Calculated properties

DFT-HSE06 run on Br6 Ce1 Cs2 (space group P-3m1), in the Cs2CeCl6 lattice finished: compression modulus = 23 GPa
r2SCAN+U run on Mg2InMoO6 (space group P1) finished: compression modulus = 163 GPa
DFT-r2SCAN run on CuAl2S4 (space group Fd-3m) finished: compression modulus = 94 GPa
DFT-r2SCAN run on Ba2 Cu3 O6 Tm1 (space group P4/mmm) finished: compression modulus = 107 GPa
DFT-r2SCAN run on N1 Ta1 (space group Pm) finished: compression modulus = 340 GPa [measured: N1 Ta1 (phase not stated): bulk modulus 288 GPa]
DFT-r2SCAN run on Ag1 In1 Mg2 S4 (space group Cm) finished: compression modulus = 55 GPa
DFT-r2SCAN run on F6 Rb2 U1 (space group P-62m) finished: compression modulus = 50 GPa
DFT-r2SCAN run on La3CoGa (space group C2/m) finished: compression modulus = 40 GPa
DFT-r2SCAN run on Ge1 Ni5 (space group Cmmm) finished: compression modulus = 210 GPa
SCAN run on alpha-Li2O finished: compression modulus = 88 GPa [measured: bulk modulus 82 GPa (300 K, from elastic constants by inelastic neutron scattering)]
DFT-r2SCAN run on In31 N32 Zr1 (space group Pm-3m) finished: compression modulus = 186 GPa
DFT-PBEsol run on Au8 V1 (space group I4/mmm) (remark: not the ground state) finished: compression modulus = 169 GPa
vdW-DF2 run on Ce1 S1 (space group Fm-3m) finished: compression modulus = 61 GPa [measured: bulk modulus 82 GPa]
DFT-r2SCAN run on L12 LuPd3 finished: compression modulus = 149 GPa
DFT-r2SCAN run on HoRh3C (space group Pm-3m) finished: compression modulus = 218 GPa
DFT-r2SCAN run on tau-boride Co20Al3B6 finished: compression modulus = 223 GPa
DFT-r2SCAN run on Al5 Co4 Rh1 (space group P4/mmm) finished: compression modulus = 189 GPa
DFT-r2SCAN run on Ca3 Pd4 Si2 (space group C2/m) finished: compression modulus = 80 GPa
DFT-r2SCAN run on Cu2 Se4 Si1 Sr1 (space group I-42m) finished: compression modulus = 52 GPa
r2SCAN+U run on tetragonal spinel CuCr2O4 finished: compression modulus = 189 GPa [measured: bulk modulus 152 GPa (powder, 300 K, diamond-cell X-ray diffraction in helium)]
DFT-PBEsol run on Fr2 I6 Mn1 (space group Fm-3m) finished: compression modulus = 10 GPa
DFT-PBEsol run on Ga1 In3 Sb4 (space group Pmm2) finished: compression modulus = 44 GPa
DFT-r2SCAN run on YbCo2Si2 (space group I4/mmm) finished: compression modulus = 141 GPa
DFT-r2SCAN run on Ca2 O1 Sc2 Si2 (space group I4/mmm) finished: compression modulus = 75 GPa